Computed values

compound  symmetry  case  observed  functional  remark  computed band gap Eg [eV]
N  Pa-3  -  N2 (Pa-3): optical gap = 8.5 eV (film, 6 K, VUV absorption)  HSE12  -  10.03
W2Nb2CN3  Pm, monoclinic  -  -  HSE06  -  0.00
TiMo2Ir  F-43m  on the lattice of TiMo2Al  -  r2SCAN  -  0.00
SrZnNiF6 (strontium zinc nickel fluoride)  P-31c, trigonal  -  -  r²SCAN+U  -  5.37
RbScO2 (rubidium scandium oxide)  R-3m, rhombohedral  -  -  HSE06  -  4.92
LaMg2Pd intermetallic  Cmcm, orthorhombic  -  -  r2SCAN  -  0.00
NiCu6 intermetallic  C2/m, monoclinic  [010] axis strained uniaxially by -1.5%  -  HSE12  -  0.00
Li3As (lithium arsenide)  Immm, orthorhombic  -  -  GW (G₀W₀@HSE06)  -  1.91
Ag2CdZn3Ga2S8  P1  at 8 GPa  -  TASK  -  3.27
InCdSbTe  R3m, rhombohedral  -  -  r2SCAN  -  0.46
Rb2SmHoTe4  P2/m  -  -  HSE06  4f levels left out  1.90
Zr4CN3(110) slab  P4/mmm, tetragonal  9.2 Å thick film  -  r2SCAN  -  0.00
SnCl4 (tin chloride)  P2_1/c, monoclinic  -  -  HSE06  -  4.67
Zn2TeSe  I-42d, tetragonal  -  ZnSe0.5Te0.5 (alloy, F-43m): band gap = 2.3 eV  GW (G₀W₀@HSE06)  -  2.61
LiSc2NbO6  P21/c  -  -  HSE06  -  5.04
KHSi2O5  Pnma, orthorhombic  -  -  HSE06  -  6.96
Sr2ScNbO6 (strontium scandium niobium oxide)  C2/m, monoclinic  -  -  HSE06  -  4.50
Rb3VO4  P213  -  -  HSE06  -  5.68
BaMg2PtGa intermetallic  I4mm, tetragonal  -  -  r2SCAN  -  0.00
MgZnO2  I41/amd  -  MgZnO2 (alloy, P63mc): band gap = 4.5 eV (film)  DD-RSH-CAM with spin-orbit coupling  -  5.33
Nb3TeSe8  C2/m  -  -  HSE06+D3(BJ)  -  0.00
Rb2KAg3Sb2 (rubidium potassium silver antimonide)  R-3m, rhombohedral  +2% (10-10) biaxial strain, out-of-plane dimension fixed  -  evGW@r²SCAN  -  2.17
Ag3CdCl8 (silver cadmium chloride)  C2/m, monoclinic  -  -  r²SCAN+rVV10  -  0.00
Ti2VMo2 intermetallic  R-3m, rhombohedral  -  -  r²SCAN+SOC  -  0.00
Hg2Zn2SSe3  P3m1, trigonal  lattice fixed to that of Cd2Hg2SSe3  -  HSE06  -  0.60
SnMg2SiAs4  I-4, tetragonal  biaxially strained by +2% in the (100) plane  -  HSE06  -  1.72
ZrTi5N6  C2/m  -  -  r2SCAN  -  0.00
Zr2N2Se  P6_3/mmc, hexagonal  under 8 GPa pressure  -  HISS  -  1.56
Nb3W2 intermetallic  Fmmm, orthorhombic  -  -  r²SCAN+rVV10+SOC  -  0.00
Mg5VO6 (magnesium vanadium oxide)  C2/m, monoclinic  -  -  HSE06  -  3.24
Cs6Br5Cl  P-62m  -  -  r2SCAN  -  4.90
Hf3Au2CuAl3 intermetallic  P-62m, hexagonal  (10-10) slab, 17.5 Å thick film  -  HSE06  -  0.00